Simulation summary

[HSE06 hybrid DFT] Li4TcO4 (P-1, triclinic): computed smallest direct gap = 3.22 eV
[HSE06 hybrid DFT] sanbornite (BaSi2O5): computed smallest direct gap = 6.77 eV
[HSE06 hybrid DFT] chalcopyrite CuBSe2: computed smallest direct gap = 2.39 eV, computed electronic band gap E_g with SOC included = 2.36 eV
[HSE06 hybrid DFT] AuGeAs (C2, monoclinic): computed smallest direct gap = 0.77 eV, computed electronic band gap E_g with SOC included = 0.48 eV, computed lowest direct bandgap including spin-orbit interaction = 0.76 eV
[HSE06 hybrid DFT] ordered Ga0.75Al0.25Se (P63mc, hexagonal): computed smallest direct gap = 2.09 eV
[HSE06 hybrid DFT] Ag2InGaSe4 (I-4): computed smallest direct gap = 1.19 eV [measured: AgGa0.5In0.5Se2 (alloy, I-42d): band gap = 1.4 eV (optical transmission edge)]
[r2SCAN meta-GGA] K3LiPu2O6 (C2/m, monoclinic): computed smallest direct gap = 1.18 eV
[HSE06 hybrid DFT] CuAlAs4 (P41, tetragonal): computed smallest direct gap = 1.35 eV
[HSE06 hybrid DFT] C7H7N3O2 (Pc, monoclinic): computed smallest direct gap = 2.14 eV, computed electronic band gap E_g with SOC included = 2.14 eV
[HSE06 hybrid DFT] KAgZnSe2 (Cmme): computed smallest direct gap = 2.25 eV, computed electronic band gap E_g with SOC included = 2.25 eV
[HSE06 hybrid DFT] SrPuN2 (R-3m): computed smallest direct gap = 1.16 eV
[HSE06 hybrid DFT] Rb2CdCl2F2 (I4/mmm, tetragonal): computed smallest direct gap = 5.62 eV, computed electronic band gap E_g with SOC included = 5.39 eV
[r²SCAN+rVV10] BaMg2Bi2 (I4/mmm, tetragonal): computed smallest direct gap = 0.64 eV, computed electronic band gap E_g with SOC included = 0.07 eV
[r2SCAN meta-GGA] La3TcO6(BO3) (P63, hexagonal): computed smallest direct gap = 1.16 eV
[r2SCAN meta-GGA] Al2CS (P-4m2): computed smallest direct gap = 1.76 eV
[HSE06 hybrid DFT] C10H9BrN2O3 (P-1, triclinic): computed smallest direct gap = 2.88 eV, computed electronic band gap E_g with SOC included = 2.88 eV
[HSE06 hybrid DFT] K3WN3 (Cmcm, orthorhombic): computed smallest direct gap = 2.58 eV, computed electronic band gap E_g with SOC included = 2.47 eV, computed lowest direct bandgap including spin-orbit interaction = 2.55 eV
[r²SCAN+rVV10] InAl2Sb3 (Cc, monoclinic): computed smallest direct gap = 1.33 eV, computed electronic band gap E_g with SOC included = 1.12 eV
[HSE06 hybrid DFT] BaLaAgS3 (C2/m, monoclinic): computed smallest direct gap = 2.05 eV, computed electronic band gap E_g with SOC included = 2.01 eV
[GW (G0W0@r²SCAN)] ZnAlAsS (R3m, rhombohedral): computed smallest direct gap = 2.68 eV, QP renormalization factor Z_VBM = 0.79, CBM quasiparticle weight Z = 0.81, computed electronic band gap E_g with SOC included = 2.59 eV, computed lowest direct bandgap including spin-orbit interaction = 2.59 eV
[r²SCAN+rVV10] Ca6Sn2O (Fm-3m): computed smallest direct gap = 0.54 eV
[HSE06 hybrid DFT] Ra2SrF6 (Immm, orthorhombic): computed smallest direct gap = 8.01 eV, computed electronic band gap E_g with SOC included = 7.80 eV, computed lowest direct bandgap including spin-orbit interaction = 7.85 eV
[HSE06 hybrid DFT] NaLi2GdBi2 (P-3m1): computed smallest direct gap = 0.38 eV
[HSE06 hybrid DFT] ZnBeSiO4 (R3, rhombohedral): computed smallest direct gap = 6.14 eV